According to lab measurements, MnS (halite type, Fm-3m, 8 atoms per cell) has a volume of the conventional unit cell of 141.7 Å³.
According to lab measurements, NaNiO2 (hexagonal, R-3m, hexagonal axes, Z = 3, high-temperature form, above 220 C) has a volume of the conventional unit cell of 119.7 Å³.
In the laboratory, SrCd11 (BaCd11 type, I41/amd, Z = 4, X-ray powder diffraction) shows a volume of the conventional unit cell of 1111 Å³.
In the laboratory, SrV3O7 (Pmmn, 22 atoms per cell, 187 K, diffraction) shows a volume of the conventional unit cell of 294.9 Å³.